Computed values

| Formula | Symmetry | experimental value | Functional | Cell volume per atom [Å³/atom] |
|---|---|---|---|---|
| Zr2CuSi4 | Cmcm | - | r2SCAN meta-GGA | 16 |
| YRu<sub>2</sub>GeC | Cmcm, no. 63 | - | DFT (PBEsol) | 15 |
| Zr4RhFe | I422 | - | PET-OMat-S (machine-learned potential) | 19 |
| zircon-type HoVO<sub>4</sub> | - | volume 12.98 Å³/atom (diffraction) | PBEsol, at 300 K with vibrations, on the crystal relaxed again in that | 13 |
| BaSrCu2Ge6 | Amm2 | - | r2SCAN meta-GGA | 21 |
| LaCoSi | P4/nmm | - | r2SCAN meta-GGA | 20 |
| AgCuZnSnTe<sub>4</sub> | C2, no. 5 | - | PET-OMAD-S (machine-learned potential) | 30 |
| GaAl2B28 | P1 | - | r2SCAN meta-GGA | 8 |
| Pd25Ge9 | P-3 | - | r2SCAN meta-GGA | 15 |
| BaPt<sub>2</sub>As | I-42d, no. 122 | - | DFT-LDA | 26 |
| Re<sub>2</sub>P | Pnma, no. 62 | volume 13.62 Å³/atom (diffraction) | RPBE | 14 |
| fergusonite TbTaO4 | - | - | r2SCAN meta-GGA | 12 |